According to WC, SrZrSbAsO₈ (Cm) has a calculated band gap of 2.99 eV. At the HSE06 level, EuScZn₄ (Pmmm) shows a calculated band gap of 0.00 eV. At the HSE06 level, ferroelectric lithium tantalate (R3c) ((101̄0)-plane biaxial strain: -0.8%) shows a calculated band gap of 5.44 eV. In the lab, unstrained LiTaO3 (R3c) shows an optical gap of 4.64 eV (single crystal, optical absorption). According to vdW-DF-cx, LuSiNO₂ (Imma) has a calculated band gap of 2.15 eV. According to HSE06, CsRbS (P4₂/mmc) has a calculated band gap of 2.69 eV. According to HSE06+D3(BJ), TiSnTaS₆ (P3m1) (-1% [112̄0] uniaxial strain) has a calculated band gap of 0.00 eV. According to TASK, Nb₆SbAl (Pm3̄) has a calculated band gap of 0.00 eV. At the HSE06 level, Ba₃AgUS₆ (R3̄c) shows a calculated band gap of 2.36 eV. According to PBEsol, lithium hydride (Fm3̄m) has a calculated band gap of 2.72 eV. According to M08-HX, P₂S (P2₁/m) has a calculated band gap of 2.47 eV. At the SOGGA11 level, VWRh₄ (P2/m) shows a calculated band gap of 0.00 eV. At the BEEF-vdW level, IrNi₄Zn₅ (P4/mmm) shows a calculated band gap of 0.00 eV. According to HSE06, RhRuNbO6 (P-31c) has a calculated band gap of 0.90 eV. At the HSE06 level, Al4V2O9 (P-3c1) shows a calculated band gap of 2.62 eV. According to HSE06, rubidium metaphosphate (Cmcm) has a calculated band gap of 6.36 eV. At the GW (G₀W₀@PBE) level, hydrophilite (calcium chloride) shows a calculated band gap of 8.66 eV. In experiments on it, the band gap is 10.5 eV (single crystal, XPS and quantum yield). At the r2SCAN level, LaGeTaO₆ (P4₂nm) shows a calculated band gap of 3.17 eV. According to r2SCAN0, corundum-type Mg₄Ta₂O₉ (at the r²SCAN equilibrium geometry) has a calculated band gap of 7.08 eV. At the HSE06 level, CaLaMnSnO6 (P1) shows a calculated band gap of 2.39 eV. According to PBEsol, Sc₂HfZrRh₁₂ (I4/mmm) has a calculated band gap of 0.00 eV. According to HSEsol, a (100) film of NiAu2In (about 8 Å thick ({110} on the underlying tetragonal axes)) has a calculated band gap of 0.00 eV. According to HSE06, Pd₃InSn₂ (P6/mmm) (using the Ni₃InSn₂ cell parameters) has a calculated band gap of 0.00 eV. According to HSE12, B₄PAsSb₂ (I4̄2m) ((001)-plane biaxial strain: +3%) has a calculated band gap of 1.23 eV. At the HISS+SOC level, Al5As4Sb (R3m) (on the lattice of Ga5As4Sb) shows a calculated band gap of 1.15 eV. At the HSE06 level, RuSb₇Te₁₆F₄₈ (P1) shows a calculated band gap of 1.11 eV. According to HSE06, Tl₃MnCr₃Se₈ (R3̄m) has a calculated band gap of 0.00 eV. According to HSE06, La2MgMnSe5 (Cmc21) has a calculated band gap of 1.69 eV. According to r2SCAN, Sr2PtH4 (I4/mmm) (-1% biaxial strain in the (001) plane) has a calculated band gap of 1.23 eV. According to HSE06, Ba₂InZrS₅ (Cmc2₁) has a calculated band gap of 0.14 eV. At the r2SCAN+U level, Cs2Cu3FeF12 (C2/m) shows a calculated band gap of 0.00 eV. According to HSE06, Lu₄N₃ (I4/mmm) (using the Y₄N₃ cell parameters) has a calculated band gap of 0.00 eV. At the SOGGA level, LiBa₂NbO₆ (Fm3̄m) shows a calculated band gap of 0.00 eV.